First-principles data

Ba₃Pb₂Be₄Ti₄O₁₇ (C2, No. 5) | HSE06 hybrid DFT | calculated least direct gap: 3.71 eV | calculated band gap with spin-orbit coupling: 3.57 eV
TlZnPO₄ (P2₁, No. 4) | r2SCAN meta-GGA (remark: signs depend on the cell's orientation) | ions' part of the Pockels coefficient (r22): -0.94 pm/V | ions' part of the Pockels coefficient (r43): 0.84 pm/V | ions' part of the Pockels coefficient (r32): 0.69 pm/V | ions' part of the Pockels coefficient (r41): 0.71 pm/V | ions' part of the Pockels coefficient (r12): 0.30 pm/V | ions' part of the Pockels coefficient (r52): -0.36 pm/V
La₂Ag₃AuAl₄ (P-4m2, No. 115) | r2SCAN meta-GGA | field gradient Vzz (La): 4.63 ×10²¹ V/m² | field gradient's asymmetry (La): 0.00 | quadrupole coupling size (La): 23.1 MHz | highest NQR line (La): 4.94 MHz
Pb7S5Se2 (P-1), (010) surface, 8.5 Å film | SG4 | surface electron affinity: 3.70 eV
Mg₃VO₄ (R-3m, No. 166) | r2SCAN+U | bulk modulus: 171 GPa
TaNbCuAl₃ (R3m, No. 160), uniaxial [1-100] strain of -1% | r2SCAN meta-GGA | mean transverse strain: 0.182 %
Ag₂La₂ON₃ (Pm, No. 6) | r2SCAN meta-GGA | lowest optical phonon at the zone centre (negative if imaginary): 54.05 cm⁻¹
Mn3WO6 (R-3), -0.5% uniaxial strain along [11-20] | HSE06 hybrid DFT (remark: not the ground state) | largest spin moment on one atom: 4.562 μB; vs measured: unstrained Mn3WO6 (Ni3TeO6-type, R3): ordered moment 4.2 μB (for Mn, 5 K, neutron powder diffraction)
Cd₂HgZnS₄ (Pm, No. 6) | r2SCAN meta-GGA | volume: 24.0 Å³ per atom
orthorhombic phosphorus(010) deposited on titanium dioxide (101) [I4₁/amd] | r2SCAN+rVV10 with HSE06 band edges | valence offset (film less substrate): 3.38 eV | conduction offset (film less substrate): 0.18 eV
Nd₂Ni₂Ga (Immm, No. 71) | r2SCAN, with independent particles | film's extinction coefficient k at 193 nm: 1.97 | film's refractive index n at 193 nm: 1.24
WMoB2 (I41md) | r2SCAN meta-GGA | reflectance (450 nm): 56 % | reflectance (550 nm): 65 % | reflectance (633 nm): 62 % | reflectance (650 nm): 62 %
largely disordered CaPd gate electrode on hafnium oxide, with 2 interfacial O atoms per nm² | r2SCAN meta-GGA (remark: a learned potential made the glass; this method failed its lab check) | effective work function: 3.485 eV
Ce2(C3H2O6)3·6H2O (R32) | r2SCAN+rVV10 | elastic constant (C11): 61.7 GPa | elastic constant (C12): 39.7 GPa | elastic constant (C13): 29.7 GPa | elastic constant (C33): 41.8 GPa | elastic constant (C44): 23.4 GPa | elastic constant (C14): -6.6 GPa
Zn₂WO₄ (C2/c, No. 15), Cl_O defect, Wyckoff position 8f (0.15, 0.29, 0.68), at the chemical potential limit most favorable to the defect | r2SCAN with HSE06 band edges (remark: further charges may be stable) | formation energy with Fermi level at valence band top (charge +1): 0.96 eV | formation energy with Fermi level at valence band top (charge 0): 1.70 eV | formation energy with Fermi level at valence band top (charge -1): 2.60 eV
stannite Cu2HgSiTe4 (I-42m) | PET-OMat-S (machine-learned potential) | lowest optical phonon at the zone centre (negative if imaginary): 33.32 cm⁻¹